Simulation summary

Formula  Space group  Case  Functional  Result  measured
Ti₅Fe₃  Immm  -  DFT-r2SCAN  bulk modulus B0 90 GPa  -
Mo2S2SeTe  P3m1  -  rVV10  lowest q = 0 optical phonon frequency ν_opt (minus sign if imaginary) 26.95 cm-1  -
BiRh2O5  Pnma  -  DFT-r2SCAN  electric field gradient Vzz at Bi -24.6 ×10²¹ V/m²; asymmetry parameter η of the Bi EFG tensor 0.63; magnitude of the Bi quadrupole coupling constant 251 MHz; highest-frequency Bi NQR line 40.5 MHz; electric field gradient Vzz at Rh -2.22 ×10²¹ V/m²; asymmetry parameter η of the Rh EFG tensor 0.94  -
W₂MoCo₃  Pmm2  ε_biax = -2.4% in the (010) plane  HISS  atomic volume 12 A^3/atom  -
KMnAlH₆  P6̄m2  -  r²SCAN shifted to the HSE06 gap  computed E_onset − Eg 0.26 eV; photon energy hν at the 10 per micron onset of direct absorption 2.64 eV; 589 nm absorption coefficient due to k-conserving transitions 0.00 per μm; limiting efficiency of a 0.5-micrometre-thick solar cell based on the direct absorption spectrum 10.4 %  -
Au₃Bi  P6₃/mmc  -  DFT-r2SCAN  ε″ (interband, 3 eV) 15; ε″ (interband, 5 eV) 5.6  -
ScHfZn₂  P4/mmm  -  DFT-r2SCAN  Sc-3d N(EF) per eV per Sc atom 1.00; Hf-5d N(EF) per eV per Hf atom 1.30; Zn-3d N(EF) per eV per Zn atom 0.018  -
C₁₀H₂N₄O₈Pb₃  C2/c  -  r²SCAN+rVV10  hole effective mass at 4° from the c axis 3.0 m₀; effective mass of holes in the b direction 15 m₀; hole effective mass at 4° from the normal to the bc plane 20 m₀  -
C₄Cl₄S₃  P1̄  -  rVV10  atomic volume 20 A^3/atom  volume = 21.18 Å³/atom (180 K, diffraction)
CsAgCl₃  I4/mmm  holes  HSE06 + spin-orbit coupling  S (600 K, doping 1e+18 cm⁻³) -10 μV/K; S (600 K, doping 1e+19 cm⁻³) -10 μV/K; S (600 K, doping 1e+20 cm⁻³) -9 μV/K; S (600 K, doping 1e+21 cm⁻³) 7 μV/K  -
HoCuP₂  P4/nmm  -  DFT-r2SCAN  ε″ (interband, 3 eV) 11; ε″ (interband, 5 eV) 8.8  -
Co₃Ni₂Rh  Fddd  -  DFT-r2SCAN  net magnetization 1.38 T; spin polarization of the density of states at the Fermi level -64 %  -